crystal & symmetry & case & method & remark & result & measured \\
\hline
Bi$_{6}$ZrO$_{8}$(PO$_{4}$)$_{2}$ & C2 & - & r²SCAN & - & formation energy from the elements -1.99 eV/atom & - \\
Ca$_{2}$In$_{2}$O$_{5}$ & Ima2 & - & r²SCAN & - & number of 5s electrons per indium atom in filled states 0.6; mean energy of the filled indium 5s states measured from the valence band edge -5.32 eV; number of 5p electrons per indium atom in filled states 0.8; mean energy of the filled indium 5p states measured from the valence band edge -3.33 eV; number of 2p electrons per oxygen atom in filled states 5.1; mean energy of the filled oxygen 2p states measured from the valence band edge -2.32 eV & - \\
Ti$_{3}$Mo$_{3}$Si$_{4}$ & Amm2 & - & PBEsol & - & lowest q = 0 optical phonon frequency ν$_{opt}$ (minus sign if imaginary) 128.4 cm⁻¹ & - \\
MoTe2 & P-6m2 & - & HSE06 & - & electronic part of the relative permittivity (ε$_{el}$) 14.6; refractive index n 3.82; birefringence δ 1.478; sub-bandgap reflectance 0.343; α$_{e}$ 15.3 Å³ per formula unit & MoTe2 (2H, P63/mmc): electronic permittivity 20.3 (in the basal plane, infrared reflectivity), refractive index 4.84 (at 1550 nm, in the basal plane, spectroscopic ellipsometry); MoTe2 (P63/mmc): size of the birefringence 1.54 (roughly, negative, for light of 1,550 nm, by spectroscopic ellipsometry, on exfoliated multilayer flakes) \\
ZrMoGe & Pnma & - & r²SCAN & - & a-axis lattice constant 7.040 Å; b 3.569 Å; cell length c 8.348 Å; ρ$_{calc}$ 8.227 g/cm^3; average nearest-neighbor distance ⟨d$_{NN}$⟩ 2.645 Å; mean interatomic distance between zirconium and its 15 nearest neighbouring atoms 3.144 Å & - \\
Sr$_{4}$AuZn & P4/mmm & - & r²SCAN & - & principal component of the electric field gradient at the zinc site 0.83 ×10²¹ V/m²; Zn quadrupolar asymmetry parameter η$_{Q}$ 0.00; Zn quadrupolar coupling constant C$_{Q}$ (absolute value) 2.46 MHz; highest Zn NQR frequency 0.739 MHz & - \\
wurtzite InAs & - & cobalt incorporated on the indium sublattice & r²SCAN, against HSE06's band edges & - & acceptor level above the VBM 0.08 eV; min(E$_{T}$ − E$_{V}$, E$_{C}$ − E$_{T}$) for the deepest defect level 0.08 eV & - \\
Sc$_{4}$Pd$_{2}$AuGa & R$\bar{3}$m & - & r²SCAN & - & real part of the dielectric function at 633 nm -1.6; imaginary part of the relative permittivity at 633 nm 8.1 & - \\
Cu$_{2}$Ta$_{3}$NbO$_{11}$ & Cc & temperature: 300 & r²SCAN+U & - & maximum directional κ$_{L}$ at 300 K from the r2SCAN+U phonon Boltzmann transport equation 1.62 W m⁻¹ K⁻¹; average lattice thermal conductivity of the isotopically pure crystal at 300 K (BTE, r2SCAN+U) 1.42 W m⁻¹ K⁻¹; r2SCAN+U BTE 4ph share of heat-carrying phonon scattering at T = 300 K 18.5 %; thermal-conductivity-weighted median phonon mean free path Λ$_{50}$ at 300 K (Boltzmann transport, r2SCAN with Hubbard U) 1.9 nm; BTE-calculated LTC along the a axis at 300 K using r2SCAN+U 1.47 W m⁻¹ K⁻¹; κ$_{lat}$,b (300 K, BTE, r²SCAN+U) 1.24 W m⁻¹ K⁻¹ & - \\
MgS & F-43m & F on S's site & r²SCAN with HSE06 band edges & - & emission bandwidth at 300 K for hole capture by a center of charge 0 0.54 eV & - \\
melt-quenched amorphous La$_{18.18}$Si$_{18.18}$O$_{63.64}$ & - & nitrogen incorporated on the oxygen site, site average at E$_{F}$ = E$_{v}$, μ values from the N$_{2}$ and O$_{2}$ molecules & HSE06 & this method failed its lab check; a learned potential made the glass & ΔH$_{f}$ of the defect, charge state +1 3.63 eV; ΔH$_{f}$ of the defect, charge state 0 5.49 eV; ΔH$_{f}$ of the defect, charge state -1 7.60 eV & - \\
Au2AgIn2Sn & P-4m2 & -1.5% biaxial strain in the (001) plane & LDA & - & D(E) averaged from about 0.2 eV below to about 0.2 eV above E$_{F}$ 0.331 states/eV per atom & - \\